orthorhombic Zn6Cu2Ag2LuLa (Imm2), (010) biaxial strain, ε = +1.6%; HSEsol; calculated band gap: 0.00 eV
Ag3PdBr2Cl6 (C2/m); HSE06; sizes of the largest moments within atomic spheres (Br): 0.17 μB; sizes of the largest moments within atomic spheres (Ag): 0.13 μB
triclinic Cr3GaS5 (P1); r2SCAN; other spins edge below the valence band top: 0.15 eV; other spins edge above the conduction band bottom: 0.19 eV
tetragonal Bi4CsF13 (I-4); r2SCAN; electron density of states mass: 4.0 m_e; effective density of conduction states at 300 K: 2e+20 per cm³; distance to the next conduction band: 0.35 eV; hole mass: 7.7 m_e; hole density of states mass: 11 m_e; effective density of valence states at 300 K: 9.4e+20 per cm³
trigonal TiNpSrO6 (P-31c); r2SCAN; sizes of spin moments (with spin-orbit coupling, Np): 0.93 μB; net spin moment (with spin-orbit coupling): 0.94 μB per formula unit
tetragonal ordered LaMg0.75Zn0.25 (P4/mmm); r2SCAN (remark: metallic, and in good metals electrons carry most of the heat); bulk over shear modulus: 1.79; longitudinal sound speed: 3.68 km/s; transverse sound speed: 2.08 km/s; mean sound speed: 2.32 km/s; Debye temperature: 222 K; minimum lattice thermal conductivity: 0.45 W/(m K)
cubic PtCo4Zr (F-43m); r2SCAN; permittivity at 633 nm (ε1): -3.9; permittivity at 633 nm (ε2): 17
orthorhombic Sn3AgPt2Th2Tm (Imm2); HSE06 (remark: 4f levels left out); calculated band gap: 0.53 eV
ZnMn3Cr8S16 (R3m), at 300 K; r2SCAN; lattice thermal conductivity: 15 W/(m K); isotopically pure lattice thermal conductivity: 16 W/(m K); lattice thermal conductivity in 100 nm grains: 6.7 W/(m K); lattice thermal diffusivity: 7.7 mm²/s; isochoric heat capacity: 2.00 MJ/(m³ K); heat capacity weighted anharmonic linewidth percent of frequency: 0.60
monoclinic Sr2GeO4 (P2_1/c), n-type carriers; r2SCAN + SOC; Seebeck coefficient at 900 K (doping 1e+18 per cm³): -523 μV/K; Seebeck coefficient at 900 K (doping 1e+19 per cm³): -327 μV/K; Seebeck coefficient at 900 K (doping 1e+20 per cm³): -148 μV/K
tetragonal ordered Mg0.5Hg0.5Se (P-4m2), (001) in-plane biaxial strain of +3.6%, no out-of-plane cell relaxation; r2SCAN; mean distance to the nearest neighbour: 2.665 Å; shortest distance from Se to its first shell of neighbours: 2.640 Å; longest distance from Se to its first shell of neighbours: 2.740 Å
monoclinic InSb2Se4Br (C2/m); HSE06; calculated band gap: 1.66 eV [expt.: band gap = 1.35 eV (UV-vis diffuse reflectance)]
orthorhombic Si2C5 (Pna2_1); r2SCAN; calculated least direct gap: 0.59 eV
CuFeO (P4/nmm); r2SCAN; field gradient Vzz (O): 2.42 ×10²¹ V/m²; field gradient's asymmetry (O): 0.00; quadrupole coupling size (O): 1.50 MHz; highest NQR line (O): 0.449 MHz
CsTlIn2Cl4 (P2/m); PET-OMat-S (machine-learned potential); lowest optical phonon at the zone centre (negative if imaginary): -56.56 cm⁻¹
GaAs(001) with a Ni2Ge overlayer; r2SCAN; interface energy: 1.22 J/m²